Computed values

Compound; Space group; System; Functional; Remark; Result; expt.
BaZrNb₂O₈; No. 164; -; HSE06; -; "calculated min. direct gap 5.70 eV; bandgap calculated with spin–orbit coupling (SOC) 5.59 eV"; -
ScPdGa; Pnma; -; r2SCAN; -; "Fermi-level DOS projected onto Sc 3d orbitals (per eV per Sc atom) 0.60; Fermi-level DOS projected onto Pd 4d orbitals (per eV per Pd atom) 0.17; Fermi-level DOS projected onto Ga 4s orbitals (per eV per Ga atom) 0.031; Fermi-level DOS projected onto Ga 4p orbitals (per eV per Ga atom) 0.46"; -
β-VO(SO4); Pnma; at 300 K; r²SCAN+U; -; "frequency ω at which the normalized cumulative κL of 100 nm grains reaches 50% 90 cm^-1; frequency ω at which the normalized cumulative κL of 100 nm grains reaches 90% 395 cm^-1"; -
Li2TeCl6; P-31m; +4.5% uniaxial strain along [1-100], other dimensions held; r²SCAN+D3(BJ); -; "strain-induced change in total energy 5.804 meV per atom; axial stress under uniaxial loading (tensile positive) 1.764 GPa"; -
Mg₆Ir; No. 63; -; r2SCAN; -; mean Bader effective charge QB of Ir -5.88 e; -
Ti₆Ga₂C; No. 225; -; r2SCAN; -; "Fermi-level DOS projected onto Ti 3d orbitals (per eV per Ti atom) 1.22; Fermi-level DOS projected onto Ga 4s orbitals (per eV per Ga atom) 0.007; Fermi-level DOS projected onto Ga 4p orbitals (per eV per Ga atom) 0.22; Fermi-level DOS projected onto C 2p orbitals (per eV per C atom) 0.11"; -
CsAg5Te3; P42/mnm; -; HSE06; -; calculated min. direct gap 0.52 eV; -
MgMn₂Au₈; No. 12; -; r2SCAN; -; "ħω_p 4.80 eV; RMS Fermi velocity 7.16 ×10⁵ m/s; ρ·λ 16.4 ×10⁻¹⁶ Ω m²; minimum plasma frequency 4.13 eV; highest plasma frequency ωp in any direction 5.12 eV; resistivity–mean free path product along the best axis 14.3 ×10⁻¹⁶ Ω m²"; -
Mn₂CrO₅; No. 2; -; r2SCAN; -; enthalpy of formation -2.14 eV atom⁻¹; -
MoSi₂; No. 63; -; HSE06; without LO-TO splitting; top zone-centre optical mode 374 cm^-1; MoSi2 (I4/mmm): highest zone-centre phonon = 440 cm⁻¹ (Raman scattering)
HfGeO₄; No. 88; -1.2% biaxial strain in the (001) plane; HSE06; -; calculated band gap Eg 6.34 eV; -
YSc₂Fe; No. 123; -; r2SCAN; -; "unscreened Drude plasma energy 3.68 eV; minimum principal-axis bare plasma energy ħω_p,min 2.99 eV; energy of the lowest plasmon mode 12.60 eV; plasmonic quality factor −ε1/ε2 at 633 nm 0.16; solar absorptivity of the opaque material 44 %; visible light transmittance of a 10 nm film 31 %"; -
CrPd₁₄Ga; No. 123; -; r2SCAN; -; D(EF) 1.27 per eV per atom; -
V2CrNi6; C2/m; -; r2SCAN; -; "V 3d electron count per atom (filled states) 4.0; barycentre of the filled part of the V 3d band referenced to the Fermi energy -2.37 eV; Cr 3d electron count per atom (filled states) 5.1; barycentre of the filled part of the Cr 3d band referenced to the Fermi energy -2.32 eV; Ni 3d electron count per atom (filled states) 8.8; barycentre of the filled part of the Ni 3d band referenced to the Fermi energy -2.25 eV"; -
(0001)-oriented Fe₃Rh₄Zn surface; No. 166; terminated by half a plane of Zn over Rh; r2SCAN; -; outward relaxation of surface Zn atoms relative to the slab center -0.14 Å; -
CaNiP2O7; P21/c; -; r²SCAN+U; -; effective mass of electrons at an angle of 8° to [101] 37 m₀; -
Ag₂PdCl₄; No. 64; -; r²SCAN + SOC; The undoped crystal's own electrons and holes change the coefficient by 10 μV/K or more up to 10¹⁸ per cm³ at 900 K, and the second set's often at heavier doping and lower temperature too. Those values hang on the gap, and on giving electrons and holes the same relaxation time. r2SCAN usually makes a gap too narrow. HSE06 gives these bands a gap of 2.32 eV; "σ/τ at zero doping and T = 600 K 0.00022 ×10¹⁸ per Ω m s; σ/τ at zero doping and T = 900 K 0.015 ×10¹⁸ per Ω m s"; -
Ti₆O₁₁; No. 1; -; r²SCAN+U; -; enthalpy of formation -3.26 eV atom⁻¹; Ti6O11 (P-1): formation enthalpy = -5248.1 kJ/mol (298 K)
SbAlPAs; I41md; -; PBEsol; -; density of states N(E) averaged over approximately EF ± 0.2 eV 0.328 states/eV per atom; -
In₂HfF₆; No. 164; -; r²SCAN+rVV10; -; "minimum Hf–F interatomic distance 2.01 Å; minimum In–F interatomic distance 2.49 Å"; -
Cs3KAuCl3; P4/mmm; -; LDA; -; "ε∞ (isotropic average) 3.074; directionally averaged long-wavelength refractive index 1.753; extraordinary minus ordinary refractive index -0.084"; -
Zn₄SSe₂Te; No. 121; -; PBEsol; -; "harmonic mean of the directional hole effective masses 0.258 m₀; polycrystalline shear modulus in the Voigt-Reuss-Hill approximation 28.68 GPa; Hill Young's modulus EH 74.84 GPa; elastic modulus C11 87.93 GPa; elastic modulus C12 51.60 GPa"; -
Cu₄MoO₅; No. 3; no spin; r2SCAN; -; enthalpy of formation -1.10 eV atom⁻¹; -
RaSmCdPSe2; Cmcm; -; r2SCAN; 4f moments left out; magnetization M 0.00 μB/atom; -
GaTeBr; Cmc21; -; r²SCAN+rVV10; -; compression modulus 21 GPa; -
perovskite InCrO₃; -; neutral vacancy on the Cr sublattice (V_Cr), Cr-rich; r²SCAN+U; -; ΔEf 7.55 eV; -
InGeTe₃; No. 162; two-dimensional (2D) nanosheet, 1 layer; r2SCAN; -; calculated lowest direct bandgap 1.331 eV; -
Ac₃AuO₆; No. 10; -; r2SCAN; -; "pressure coefficient of the band gap dE_g/dP 21.0 meV/GPa; calculated volume deformation potential of the band gap aV -2.30 eV; calculated direct band gap deformation potential ∂Eg,dir/∂ln V -3.14 eV; bulk modulus of elasticity 110 GPa"; -
NdRu₂B₂; No. 70; -; r2SCAN; -; "reflectivity for light of wavelength 450 nm 49 %; reflectivity for light of wavelength 550 nm 52 %; reflectivity for light of wavelength 633 nm 53 %; reflectivity for light of wavelength 650 nm 53 %"; -
Pd₂P₃S; No. 4; -; r²SCAN+rVV10; -; enthalpy of formation -0.42 eV atom⁻¹; -
Hf₂Pd₉Te; No. 123; -; r2SCAN; -; "EFG tensor eigenvalue Vzz for Hf -0.52 ×10²¹ V/m²; (Vxx − Vyy)/Vzz at the Hf site 0.00; size of the Hf NMR quadrupolar coupling CQ 42.6 MHz; highest ν_NQR(Hf) 9.14 MHz"; -
KCdUTe₃; No. 11; -; r²SCAN+rVV10; -; "EFG tensor eigenvalue Vzz for K 0.96 ×10²¹ V/m²; (Vxx − Vyy)/Vzz at the K site 0.07; size of the K NMR quadrupolar coupling CQ 1.41 MHz; highest ν_NQR(K) 0.703 MHz; EFG tensor eigenvalue Vzz for Cd -3.62 ×10²¹ V/m²; (Vxx − Vyy)/Vzz at the Cd site 0.50"; -